1. YIr2Si2 in I4/mmm: PBEsol + SOC electron-phonon coupling parameter λ_ep 0.32, percentage of the electron-phonon coupling constant λ from the three lowest branches 27 %, superconducting transition temperature 0.00 K, T_c^aniso 0.00 K, Sommerfeld constant γ including the electron-phonon factor (1 + λ) 6.6 mJ/(K² mol of formula units), spin-summed density of states at the Fermi energy 0.42 per eV per atom; vs expt.: YIr2Si2 (P4/nmm): superconducting temperature 2.52 K (by heat capacity, on a polycrystal), Sommerfeld coefficient 8 mJ/(mol K²) (from the heat capacity, on a polycrystal)
2. purple plague (AuAl2) in Fm-3m: r2SCAN electron-phonon coupling parameter λ_ep 0.35, percentage of the electron-phonon coupling constant λ from the three lowest branches 39 %, superconducting transition temperature 0.00 K, T_c^aniso 0.00 K, Sommerfeld constant γ including the electron-phonon factor (1 + λ) 2.8 mJ/(K² mol of formula units), spin-summed density of states at the Fermi energy 0.29 per eV per atom; vs expt.: superconducting temperature 0.15 K (approximate value), Sommerfeld coefficient 3.03 mJ/(mol K²) (CaF2 type, low-temperature calorimetry)
3. MnP-type PtGe in Pnma: PBEsol + SOC electron-phonon coupling parameter λ_ep 0.35, percentage of the electron-phonon coupling constant λ from the three lowest branches 27 %, superconducting transition temperature 0.00 K, T_c^aniso 0.00 K, Sommerfeld constant γ including the electron-phonon factor (1 + λ) 1.7 mJ/(K² mol of formula units), spin-summed density of states at the Fermi energy 0.26 per eV per atom; vs expt.: superconducting temperature 0.4 K, Sommerfeld coefficient 1.39 mJ/(mol K²) (below 6 K, from the heat capacity, on a polycrystal)
4. LaAl in Cmcm: r2SCAN electron-phonon coupling parameter λ_ep 0.25, percentage of the electron-phonon coupling constant λ from the three lowest branches 17 %, superconducting transition temperature 0.00 K, T_c^aniso 0.00 K, Sommerfeld constant γ including the electron-phonon factor (1 + λ) 1.8 mJ/(K² mol of formula units), spin-summed density of states at the Fermi energy 0.31 per eV per atom; vs expt.: Sommerfeld coefficient 2 mJ/(mol K²) (from the low-temperature heat capacity, on a single crystal)
5. monoclinic WP2: PBEsol + SOC electron-phonon coupling parameter λ_ep 0.32, percentage of the electron-phonon coupling constant λ from the three lowest branches 29 %, superconducting transition temperature 0.00 K, T_c^aniso 0.00 K, Sommerfeld constant γ including the electron-phonon factor (1 + λ) 2.3 mJ/(K² mol of formula units), spin-summed density of states at the Fermi energy 0.24 per eV per atom; vs expt.: WP2 (Cmc21): Sommerfeld coefficient 1.5 mJ/(mol K²) (at low temperatures, by heat capacity, on single crystals)